Within r2SCAN meta-GGA, Cu3AuP4N8 (P-4) is found to have a formation energy per atom of -0.1 eV/atom.
Sr3Ti2ZrO9 (P-3m1) was studied in DFT (PBEsol), where its formation energy per atom equals -3.3 eV/atom.
Ca2Ag3Al4Sn (P-4m2) was studied in r2SCAN meta-GGA, where its formation energy per atom equals -0.3 eV/atom.
Within r2SCAN meta-GGA, FeCu (P4/mmm) is found to have a formation energy per atom of 0.1 eV/atom. In experiments on FeCu (alloy, Fm-3m), the formation enthalpy is 25.99 kJ/mol (DSC heat of decomposition into Fe and Cu).
Nb3MoSi2 (Fmm2) was studied in DFT (PBEsol), where its formation energy per atom equals -0.6 eV/atom.
Within r2SCAN meta-GGA, Y2Pt2Ga (C2/c) is found to have a formation energy per atom of -1.2 eV/atom.
Within r²SCAN+rVV10, In2SnBr6 (R3) is found to have a formation energy per atom of -0.9 eV/atom.
Within r2SCAN meta-GGA, cubic Rb2GeF6 (Fm-3m) is found to have a formation energy per atom of -3.0 eV/atom.
Li4CaIn2GeTe4S4 (P-42m) was studied in r2SCAN meta-GGA, where its formation energy per atom equals -1.0 eV/atom.
Fe2P-type Pt2Ge was studied in revTPSS, where its formation energy per atom equals -0.4 eV/atom.
LiCuO2 (C2/m) was studied in r2SCAN meta-GGA, where its formation energy per atom equals -1.3 eV/atom.
Cu3Sn4I (R-3m) was studied in r²SCAN+rVV10, where its formation energy per atom equals 0.0 eV/atom.